Q: What does PBEsol, harmonic, at constant volume give for Zr3Ge2 (P4/mbm) (element: Ge)?
A: The PBEsol harmonic phonon heat capacity C_V at 298 K is 117.0 J/(mol K).

Q: What does PBEsol, harmonic give for BaSr2Bi2 (P-3m1, No. 164)?
A: The PBEsol first phonon gap edge ratio (upper/lower, 1 if gapless) is 1, the PBEsol zero-point energy is 14.1 meV per atom, the phonon entropy at 298 K calculated with the PBEsol functional is 261.5 J/(mol K) and the PBEsol harmonic phonon heat capacity C_V at 298 K is 123.0 J/(mol K).

Q: What does PET-OMAD-S (machine-learned potential) give for Pt2Al3 (P-3m1, No. 164)?
A: The lowest ω_opt(Γ) (< 0 if imaginary) is 111.5 cm^-1, the mean linear expansion coefficient α at 300 K is 10.26 ppm/K, the Gruneisen gamma at 300 K is 1.969, the constant-pressure heat capacity (Cp) at 300 K is 115.05 J/(mol K) and the entropy at 298.15 K is 147.55 J/(mol K).

When KH (Fm-3m) is measured, the linear thermal expansion coefficient is 36 10⁻⁶/K (295 K, quoted from Handbook of Physical Quantities) and the heat capacity is 37.91 J/(mol K) (B1, 298 K).
Q: What does LDA give for rocksalt KH (remark: doubtful)?
A: The mean linear expansion coefficient α at 300 K is 27.53 ppm/K, the Gruneisen gamma at 300 K is 1.010, the constant-pressure heat capacity (Cp) at 300 K is 37.16 J/(mol K) and the entropy at 298.15 K is 47.52 J/(mol K).

Task: estimate the PET-OMAD-S (machine-learned potential) result for Ba3SrN2Br2 (Pm, No. 6).
Answer: mean linear expansion coefficient α at 300 K 18.53 ppm/K, Gruneisen gamma at 300 K 1.527, constant-pressure heat capacity (Cp) at 300 K 196.24 J/(mol K) and entropy at 298.15 K 335.92 J/(mol K)

Experiment gives HfC (Fm-3m) a linear thermal expansion coefficient of 6.3 10⁻⁶/K (ceramic, mean up to the given temperature), a heat capacity of 37.4 J/(mol K) (B1) and a standard entropy of 41.21 J/(mol K) (298 K).
Task: estimate the PBEsol result for rock-salt HfC (Fm-3m).
Answer: mean linear expansion coefficient α at 300 K 5.274 ppm/K, Gruneisen gamma at 300 K 1.578, constant-pressure heat capacity (Cp) at 300 K 37.92 J/(mol K) and entropy at 298.15 K 39.16 J/(mol K)

Q: What does PBEsol, harmonic give for ordered Na0.5Li0.5F (R-3m, No. 166)?
A: The PBEsol first phonon gap edge ratio (upper/lower, 1 if gapless) is 1, the PBEsol zero-point energy is 47.5 meV per atom, the phonon entropy at 298 K calculated with the PBEsol functional is 46.2 J/(mol K) and the PBEsol harmonic phonon heat capacity C_V at 298 K is 43.6 J/(mol K).

Q: What does PET-OMAD-S (machine-learned potential) give for ZrSiS (P4/nmm)?
A: The entropy at 298.15 K is 69.72 J/(mol K).

Experimentally, HoAl2 (Fd-3m) has a melting point of 1803 K.
Q: What does PET-OMat corrected by r²SCAN, by thermodynamic integration give for cubic Laves phase HoAl2?
A: The T_m is 1916 K, the ΔH_fus (DFT-corrected potential) is 101.7 kJ/mol and the ΔV/V on melting (DFT-corrected MLIP) is 12.3 %.

Q: What does a learned potential, harmonic, on a structure that the potential relaxed and DFT didn't give for CsCaInSe3 (Cmcm, No. 63) (element: Cs)?
A: The ω_upper/ω_lower of the lowest phonon gap (MLIP, 1 if none) is 1.07, the E_ZP (ML potential) is 23.3 meV per atom, the harmonic lattice entropy at 298 K from ML force field phonons is 255.6 J/(mol K) and the cesium phonon band centre from a machine-learned interatomic potential is 52 cm^-1.

Q: What does PBEsol give for ordered Mg0.5Zn0.5O (R-3m, No. 166)?
A: The entropy at 298.15 K is 37.08 J/(mol K).

When SrS (Fm-3m) is measured, the linear thermal expansion coefficient is 14 10⁻⁶/K (rock salt, 298 K), the heat capacity is 48.7 J/(mol K) (298 K) and the standard entropy is 68.2 J/(mol K) (298.15 K, evaluated compilation).
Q: What does PBEsol give for rocksalt SrS (Fm-3m, No. 225)?
A: The mean linear expansion coefficient α at 300 K is 13.35 ppm/K, the Gruneisen gamma at 300 K is 1.452, the constant-pressure heat capacity (Cp) at 300 K is 48.08 J/(mol K) and the entropy at 298.15 K is 67.74 J/(mol K).